r²SCAN gives Rb3Lu2As3O12 (P-1) an average volume per atom of 15.3 Å^3/atom.
r2SCANh predicts that ZnMg2N2 (P-3m1) has an average volume per atom of 11.2 Å^3/atom.
PBEsol gives Al2RhIr (P4/mmm) (1 + 1 superlattice) an average volume per atom of 13.2 Å^3/atom.
LDA gives GaIrLi2 (F-43m) an average volume per atom of 12.7 Å^3/atom. Experimentally, GaIrLi2 (Fm-3m) has a volume of 13.77 Å³/atom (diffraction).